DFT results

r2SCAN meta-GGA predicts that BaSiF$_{6}$ (barium silicofluoride) in R$\bar{3}$m has a centre of the filled Ba p states of -8.67 eV.
HSE06 hybrid DFT predicts that PtNa$_{2}$H$_{4}$ in P4/mmm has a formation energy of -0.4 eV/atom.
r2SCAN meta-GGA gives InRbO$_{2}$ in R$\bar{3}$m a volume of 16 Å³/atom.
r2SCAN meta-GGA predicts that InTe (indium(II) telluride) in Fm$\bar{3}$m has a phonon-limited resistivity at 300 K of 25 μΩ cm.
r2SCAN+rVV10 gives CoO(OH) (cobalt(III) oxyhydroxide) in Pmn2$_{1}$ a volume of 7 Å³/atom. Experiment gives CoO(OH) (P63/mmc) a volume of 7.77 Å³/atom (diffraction).
r2SCAN meta-GGA gives HfOsAs in P-62m a density of 15.11 g/cm³, an energy above competing phases of 147 meV/atom, a cohesive energy of 6.40 eV/atom and a states at Fermi level of 0.62 per eV per atom.
DFT (PBEsol) predicts that C14 Mn$_{2}$Ta has a lowest optical phonon at the zone centre (negative if imaginary) of 78.94 cm⁻¹.
DFT (PBE) gives the (001) surface of Pt$_{2}$Re in I4/mmm a work function of 5.0 eV.
r2SCAN+D4 predicts that Bi$_{3}$Sb in Pnma (orbitals: Bi Sb) has an exfoliation energy of 29.6 meV/Å², a share of Bi s at the top of a free layer's filled states of 12 %, a share of Bi p at the top of a free layer's filled states of 34 %, a share of Sb s at the top of a free layer's filled states of 0.0 %, a share of Sb p at the top of a free layer's filled states of 52 % and a share of Bi s at the bottom of a free layer's empty states of 6 %.
r2SCAN meta-GGA predicts that AlIr$_{2}$Li$_{5}$Si$_{2}$ in R3m has a volume of 13 Å³/atom.
vdW-DF2 predicts that CuNiCo in P3m1 has a density of states within about 0.2 eV of the Fermi level of 1.195 states/eV per atom, a mean Fermi velocity of 2.797 10⁵ m/s, a spin polarisation near the Fermi level of -71.66 % and a largest spin moment on one atom of 1.709 μB.
HSE06 hybrid DFT gives TaLi$_{3}$S$_{4}$ in I$\bar{4}$2m a calculated least direct gap of 4.00 eV.